NaAlGeSe4 in I-4 by DFT-PBEsol → theoretical E<sub>g</sub> (direct) 1.891 eV
Gd<sub>5</sub>Tc<sub>2</sub>O<sub>12</sub> in C2/m by DFT (r2SCAN) → Tc–O nearest-neighbor distance 1.94 Å, Gd–O nearest-neighbor distance 2.27 Å
Ba<sub>4</sub>Ru<sub>3</sub>O<sub>10</sub> in Cmce by MS2 → isotropic shear modulus 47.5 GPa, Young's modulus (isotropic average) 124 GPa, effective isotropic Poisson ratio 0.307, elastic constant C<sub>11</sub> 178 GPa, elastic constant C<sub>12</sub> 75.1 GPa, elastic constant C<sub>13</sub> 68.2 GPa
TbAl<sub>3</sub>Cl<sub>12</sub> in P3<sub>1</sub>12 by r²SCAN+rVV10 (remark: 4f levels left out) → theoretical E<sub>g</sub> 4.67 eV
RbNpSnTe<sub>3</sub> in P2<sub>1</sub>/m by r²SCAN+rVV10 → number of 4p electrons per rubidium atom in filled states 6.0, band center ε_4p − E<sub>VBM</sub> of occupied Rb states -11.91 eV, number of 6d electrons per neptunium atom in filled states 2.0, number of 5f electrons per neptunium atom in filled states 4.2, band center ε_5f − E<sub>VBM</sub> of occupied Np states -0.73 eV, number of 5s electrons per tin atom in filled states 1.7
Sc<sub>4</sub>PN<sub>2</sub> in Cmcm by DFT (r2SCAN) → elastic modulus c<sub>44</sub> 92.5 GPa, elastic modulus c<sub>55</sub> 110 GPa, elastic modulus c<sub>66</sub> 113 GPa
C<sub>14</sub>H<sub>10</sub>F<sub>2</sub>N<sub>2</sub>O<sub>2</sub> in P2<sub>1</sub>/c by r²SCAN+rVV10 → electron effective mass 1.60 m_0
ZnInCl3 in P1 by hybrid DFT (HSE06) → theoretical min. direct gap 3.98 eV, theoretical band gap with SOC 3.89 eV
GdBeAlO4 in Pnma, pH: 7 by a Pourbaix diagram (r²SCAN, with tabulated energies of ions and oxides) → energy above the Pourbaix hull at pH = 7 and E = 1.23 V 0.14 eV atom⁻¹, fraction of non-O, non-H atoms dissolved or released as gas at pH 7 and 1.23 V 33 %, Pilling–Bedworth ratio for the O-containing solids formed at pH 7 and 1.23 V 0.5
film of MgBr<sub>2</sub>(0001) [P-3m1] on Ho<sub>2</sub>O<sub>2</sub>Se(0001) [P-3m1] by r²SCAN+rVV10 with HSE06 band edges (remark: 4f levels left out) → ΔE<sub>v</sub> (MgBr<sub>2</sub> relative to Ho<sub>2</sub>O<sub>2</sub>Se) -3.56 eV, ΔE<sub>c</sub> (MgBr<sub>2</sub> relative to Ho<sub>2</sub>O<sub>2</sub>Se) -1.06 eV
Ni<sub>3</sub>In<sub>2</sub>S<sub>2</sub> shandite by DFT (r2SCAN) → E<sub>form</sub> -0.49 eV atom⁻¹
PbCdSe<sub>2</sub> in P-4m2 by SCAN (remark: doubtful: it includes the strain energy of another functional's geometry) → E<sub>form</sub> -0.49 eV atom⁻¹
W2CoRh in I4/mmm by DFT (r2SCAN) → density of electronic states at ε<sub>F</sub> 0.51 per eV per atom
Cr<sub>2</sub>P<sub>5</sub>O<sub>16</sub> in P2/c by r²SCAN+U → elastic modulus c<sub>11</sub> 110 GPa, elastic modulus c<sub>12</sub> 20.3 GPa, elastic modulus c<sub>13</sub> -2.6 GPa, elastic modulus c<sub>22</sub> 105 GPa, elastic modulus c<sub>23</sub> 9.1 GPa, elastic modulus c<sub>33</sub> 147 GPa
HfCoAl in P-62m by DFT (r2SCAN) → imaginary dielectric function ε<sub>2</sub> (interband only) at 0.5 eV 33, imaginary dielectric function ε<sub>2</sub> (interband only) at 0.75 eV 21, imaginary dielectric function ε<sub>2</sub> (interband only) at 1 eV 23, imaginary dielectric function ε<sub>2</sub> (interband only) at 1.25 eV 21, imaginary dielectric function ε<sub>2</sub> (interband only) at 1.5 eV 29, imaginary dielectric function ε<sub>2</sub> (interband only) at 2 eV 29
LaKF<sub>4</sub> in P4/mmm, lattice parameters set to LaAgF<sub>4</sub> values by DFT-PBEsol → isotropic shear modulus μ (Hill approximation) 32.19 GPa, polycrystalline Young's modulus (Hill) 85.46 GPa, elastic constant C<sub>11</sub> 157.5 GPa, elastic constant C<sub>12</sub> 61.93 GPa, elastic constant C<sub>13</sub> 55.12 GPa
cubic spinel cadmium indate by DFT (LDA) → volume 13.7 Å³/atom; vs measured: volume 13.75 Å³/atom (diffraction)
RbSmMo2O8 in Pbcn, self-trapped electron by DFT (r2SCAN) → self-trapping energy 0.74 eV, level position below the CBM 1.78 eV, strain energy of the distorted lattice 1.04 eV, barrier height for site-to-site hopping 0.23 eV
Ba3Au4Zn7 in C2/m by DFT (r2SCAN) → average Ba Bader charge 1.27 e, average Au Bader charge -1.05 e, average Zn Bader charge 0.05 e
tetragonal strontium magnesium molybdate by DFT (r2SCAN) → theoretical E<sub>g</sub> 2.57 eV; vs measured: band gap 2.7 eV (powder, diffuse reflectance)
HfSe2 in P-3m1, temperature: 300 by r²SCAN+rVV10 → maximum directional lattice thermal conductivity at room temperature from the Boltzmann transport equation with r2SCAN 11.40 W/(m·K), isotope-pure κ<sub>ph</sub> at room temperature, averaged over directions (BTE, r2SCAN) 8.41 W/(m·K), Γ<sub>4ph</sub>/Γ<sub>total</sub> of heat-carrying phonons at room temperature (r2SCAN, BTE) 6.2 %, r2SCAN BTE mean free path Λ<sub>50</sub> at 50% thermal conductivity accumulation at room temperature 69.4 nm, lattice thermal conductivity along the a axis at room temperature from the Boltzmann transport equation with r2SCAN 11.40 W/(m·K), BTE-calculated b-direction phonon thermal conductivity κ<sub>ph</sub> at room temperature in r2SCAN 11.40 W/(m·K)
Ag<sub>2</sub>HgGeTe<sub>4</sub> in I-4, (001) in-plane biaxial strain of -1.5% by SG4 (remark: without LO-TO splitting) → highest optical phonon frequency at Γ 212 cm⁻¹
Fe<sub>3</sub>Zn<sub>3</sub>As<sub>4</sub> in P-6m2 by r²SCAN+rVV10 → maximum on-site magnetic moment 3.02 Bohr magnetons, magnitude of the spin polarization at the Fermi level 29 %
Sc<sub>3</sub>NiGa<sub>2</sub>Al<sub>3</sub> in P-62m by DFT (r2SCAN) → volume 17.0 Å³/atom
Sr<sub>2</sub>CaPd<sub>4</sub>Bi<sub>3</sub> in P-4m2 by r²SCAN+rVV10 → electric field gradient (EFG) V<sub>zz</sub> at strontium nuclei 1.79 ×10²¹ V/m², η of the EFG at Sr 0.04, absolute value of eQV_zz/h at the strontium nucleus 13.2 MHz, highest-frequency Sr NQR line 2.20 MHz, electric field gradient (EFG) V<sub>zz</sub> at calcium nuclei 2.99 ×10²¹ V/m², η of the EFG at Ca 0.00
PbSnZnSe<sub>3</sub> in I4mm, at a pressure of 3 GPa by DFT (r2SCAN) → volume 24.6 Å³/atom
Ti<sub>2</sub>AlC(0001) [P6<sub>3</sub>/mmc] on SrS<sub>2</sub>(100) [I4/mcm] by r²SCAN+rVV10 (remark: this method failed a lab check: work of separation) → separation work 1.70 J m⁻²
K3Bi3Te2SSe3 in Cm by rMS-RPBEl → E<sub>form</sub> -0.67 eV atom⁻¹
PdNiAu<sub>2</sub>Sn<sub>6</sub> in P2<sub>1</sub>/c, (0 1 0) surface, 9.6-Å-thick slab by MACE-MPA-0 (machine-learned potential) → specific surface energy 0.51 J m⁻²
Ni8Rh6Zn in P-1 by DFT (r2SCAN) → volume 12.2 Å³/atom
ZrAl<sub>2</sub>Ge<sub>2</sub> in Cmcm by DFT (r2SCAN) → electric field gradient (EFG) V<sub>zz</sub> at zirconium nuclei -0.21 ×10²¹ V/m², η of the EFG at Zr 0.05, absolute value of eQV_zz/h at the zirconium nucleus 0.907 MHz, highest-frequency Zr NQR line 0.272 MHz
EuYF5 in C2/c by DFT (r2SCAN) → number of 2p electrons per fluorine atom in filled states 5.6, band center ε_2p − E<sub>VBM</sub> of occupied F states -7.86 eV